DFT results

MgTeO4 (space group Cmmm) by HSE06 -> calculated E$_g$^dir 2.77 eV
CoTeCl (space group C2/m) by HSE06 -> calculated E$_g$^dir 1.93 eV
TaON (space group I41md) by HSE06+D3 -> mean atomic volume 12.8 A^3/atom; vs experiment: TaON (P21/c): volume = 10.66 Å³/atom (diffraction)
CsPrTe2 (space group R-3m) by PBE -> formation energy -1.42 eV atom⁻¹
orthorhombic B2 C2 Mg1 (space group Cmce) by HSE06 -> calculated energy band gap 1.88 eV
Li6O2(O2) (space group C2/m) by r2SCAN -> mean atomic volume 8.3 A^3/atom
trigonal dilanthanum triselenide (space group P$\bar{3}$m1) by PBEsol (remark: doubtful) -> c-axis κ$_{lat}$ at 300 K 1.923 W m-1 K-1
triclinic Bi1 Ni1 O6 Re1 (space group P$\bar{1}$) by a learned potential, on a structure that the potential relaxed and DFT didn't -> MLIP-relaxed volume (no DFT relaxation) 14.86 A^3/atom, E$_f$ (MLIP energy and geometry, not DFT-relaxed) -1.394 eV atom⁻¹, ΔE$_{MLIP}$ vs. competing phases (MLIP-relaxed, not DFT-relaxed) 48 meV atom⁻¹
orthorhombic Lu2 Mn3 Rh1 (space group Cmcm) by r2SCAN -> density ρ 9.56 g/cm³, E$_{coh}$ per atom 4.34 eV atom⁻¹, D(E$_F$) 0.77 per eV per atom
hexagonal Hf1 Ta1 Ti4 (space group P6/mmm) by PET-OMAD -> isochore slope dP/dT at 300 K computed with a machine-learned force field 2.25 MPa/K
L12 Mn3Ge (space group Pm-3m) by r2SCAN -> density ρ 7.14 g/cm³, D(E$_F$) 0.54 per eV per atom
tetragonal Cl1 Ni1 O3 Sr2 (space group P4/nmm), double counting: following, kelvin: 600 by PBEsol+DMFT at 600 K, paramagnetic -> paramagnetic DFT+DMFT gap 0.0 eV, m*/m$_{DFT}$ from DMFT 2.8, DMFT Sommerfeld coefficient per mole of formula units 34.7 mJ/(mol K²), max. long-lived local moment m$_z$ (DMFT, PM phase) 0.9 Bohr magnetons, largest equal-time local moment ⟨m_z²⟩^(1/2) from dynamical mean-field theory (DMFT) 1.44 Bohr magnetons